| Crystal | Space group | System | Functional | Remark | Result | measured |
|---|---|---|---|---|---|---|
| monoclinic C14H8Cu2N6O | No. 15 | point defect Cl_O | r2SCAN+rVV10 with HSE06 band edges | - | no. of unpaired e⁻ (charge 0) 1 | - |
| monoclinic CSi4 | No. 12 | - | DFT-r2SCAN | - | volume 15.7 Å3/atom | - |
| rhombohedral BeZnSeTe | No. 160 | +3% uniaxial strain along [1-100] | MACE-MPA-0 (machine-learned potential) | - | strain energy E_s 5.712 meV/atom; uniaxial normal stress (compression negative) 2.626 GPa | - |
| LaCrAs2 | R-3m | - | DFT-HSE06 | - | theoretical band gap 0.00 eV | - |
| Pd3Al7 | Im-3m | - | DFT-r2SCAN | - | EFG V_zz (Pd) -5.08 ×10²¹ V/m²; EFG asymmetry parameter η at the Pd site 0.00; Pd quadrupolar coupling constant C_Q (absolute value) 81.1 MHz; frequency of the uppermost Pd NQR line 24.3 MHz | - |
| orthorhombic La3Zn2Al3 intermetallic | No. 63 | - | DFT-r2SCAN | - | interband imaginary permittivity ε″ at 3 eV 11; interband imaginary permittivity ε″ at 5 eV 6.9 | - |
| orthorhombic NiScAlO4 (nickel scandium aluminum oxide) | No. 74 | - | DFT-HSE06 | - | theoretical band gap 4.90 eV | - |
| Tm9Fe10Ge10 | Immm | - | DFT-r2SCAN | - | orbital-resolved DOS at E_F for Tm 5d (eV⁻¹ per Tm atom) 0.44; orbital-resolved DOS at E_F for Fe 3d (eV⁻¹ per Fe atom) 0.70; orbital-resolved DOS at E_F for Ge 4s (eV⁻¹ per Ge atom) 0.013; orbital-resolved DOS at E_F for Ge 4p (eV⁻¹ per Ge atom) 0.17 | - |
| Sn3Y on amorphous SiO2 | - | - | r2SCAN with HSE06 band edges | a learned potential made the glass; doubtful | p-type SBH 5.361 eV | - |
| orthorhombic Y5GeSe4 | No. 71 | - | DFT-r2SCAN | - | E_F-referenced center of mass of the occupied Se 4p partial DOS -5.13 eV | - |
| triclinic Mg2TiNbO5N | No. 1 | - | DFT-r2SCAN | - | G 87 GPa; E 222 GPa | - |
| orthorhombic Y5Ga2Sb2 (yttrium gallium antimonide) | No. 64 | - | r2SCAN+rVV10 | - | density of electronic states at ε_F 0.34 per eV per atom | - |
| Mn2GeO4 | Pbam | - | the RPA on the spins' coupling (on r2SCAN+U's orbitals) | - | RPA energy gain of ferromagnetic over antiparallel alignment -71 meV per magnetic atom | - |
| triclinic Co2Ni2Pt7 intermetallic | No. 2 | - | DFT-r2SCAN | - | electronic density of states N(E_F) with SO coupling 0.85 per eV per atom; cohesive energy E_c including the spin-orbit interaction 5.05 eV/atom | - |
| orthorhombic CuRhGeS4 | No. 74 | - | DFT-r2SCAN | - | vibrational frequency with the highest IR intensity 257 cm-1; integrated intensity of the strongest infrared absorption band 195 km/mol; total integrated IR intensity 1103 km/mol; maximum polar LO phonon wavenumber 398 cm-1 | - |
| orthorhombic PdSn | - | - | DFT-PBEsol | - | DOS near E_F (about ±0.4 eV) 0.258 states/eV per atom | - |
| tetragonal YSeF | No. 129 | - | RS-DDH | - | theoretical band gap 2.06 eV | - |
| orthorhombic FeO (iron oxide) | No. 71 | - | r2SCAN+U | the magnetic order is undecided | maximum magnetic moment on an individual atom 3.45 μ_B; net magnetization 0.00 T | FeO (Fm-3m): ordered moment 4.03 μB (for Fe, for the composition Fe₀.₉₉O, at 8 K, by neutron diffraction, on a powder) |
| Hf14Zr2C9 | R-3m | - | DFT-r2SCAN | - | current spin polarisation (positive for majority spin) 0.00 %; minimum plasma frequency over all directions 1.79 eV; largest principal value of the plasma frequency tensor 2.03 eV; ρλ product 38.5 10⁻¹⁶ Ω m²; ρλ along the best axis 36.1 10⁻¹⁶ Ω m²; ρλ along the worst axis 44.4 10⁻¹⁶ Ω m² | - |
| tetragonal CsNdNb2O7 (cesium neodymium niobium oxide) | No. 123 | - | DFT-r2SCAN | 4f levels left out | E_hull 42 meV/atom; D_calc 5.58 g/cm^3 | - |
| tetragonal Sr2Cu2CoO2S2 | No. 139 | - | DFT-r2SCAN | - | heat of formation -1.55 eV/atom | - |
| YRh4Ge2 | Pnma | - | DFT-r2SCAN | - | orbital-resolved DOS at E_F for Y 4d (eV⁻¹ per Y atom) 0.21; orbital-resolved DOS at E_F for Rh 4d (eV⁻¹ per Rh atom) 0.47; orbital-resolved DOS at E_F for Ge 4s (eV⁻¹ per Ge atom) 0.019; orbital-resolved DOS at E_F for Ge 4p (eV⁻¹ per Ge atom) 0.15 | - |
| trigonal La3Sb2S | No. 164 | - | the RPA on formation and cohesion (on r2SCAN's orbitals) | - | RPA-calculated E_form -1.66 eV/atom | - |
| monoclinic Ga2AlTe3 (gallium aluminum telluride) | No. 12 | -1.2% uniaxial strain along [010] | rVV10 | - | min. optical phonon freq. at Γ (imag. as negative) 39.65 cm-1 | - |
| orthorhombic NbVS4 (niobium vanadium sulfide) | No. 51 | - | r2SCAN+rVV10 | the magnetic order is undecided | maximum magnetic moment on an individual atom 1.06 μ_B; net magnetization 0.18 T; Fermi-level spin polarization magnitude 61 %; ferromagnetic stabilization energy relative to the lowest competing magnetic order -1 meV per magnetic atom | - |
| orthorhombic TiSSe | No. 62 | on the lattice of ZrSSe | DFT (LDA) | - | theoretical band gap 0.52 eV | - |
| GeO2 | Pa-3 | temperature: 300, bands: hse06, carriers: electrons, doping: 19 | r2SCAN's bands fitted to HSE06's (with spin-orbit coupling) | - | HSE06 band gap of the underlying bands, including spin–orbit coupling 3.05 eV | - |
| tetragonal KPa2O5F | No. 123 | - | DFT-r2SCAN | - | in-plane (ab) electron effective mass 9.9 m_e; electron effective mass along c 14 m_e | - |
| monoclinic Ti5VN6 (titanium vanadium nitride) | No. 12 | - | DFT-r2SCAN | - | G 197 GPa; E 481 GPa; Poisson ratio 0.22; D_calc 5.50 g/cm^3; modulus of hydrostatic compression 286 GPa; universal elastic anisotropy (A_U) 0.08 | - |
| WCrB2 | Amm2 | - | DFT-r2SCAN | - | volume-specific absorption cross-section σ_abs/V of a small sphere in H₂O (400–700 nm) 14 μm²/μm³; volume-specific absorption cross-section σ_abs/V of a small sphere in H₂O (700–1350 nm) 4.9 μm²/μm³ | - |
| monoclinic Ti2WS4Se2 | No. 8 | - | mBEEF | - | DOS near E_F (about ±0.2 eV) 0.443 states/eV per atom | - |
| orthorhombic Sr4NiTaO8 (strontium nickel tantalum oxide) | No. 65 | - | r2SCAN+U shifted to the HSE06 gap | - | n_∞ 2.09; ε_inf 4.37; refractive index n (λ = 589 nm) 2.30; long-wavelength refractive-index anisotropy 0.078; birefringence (λ = 589 nm) 0.024; E_onset (direct absorption, α = 1/μm) 2.26 eV | - |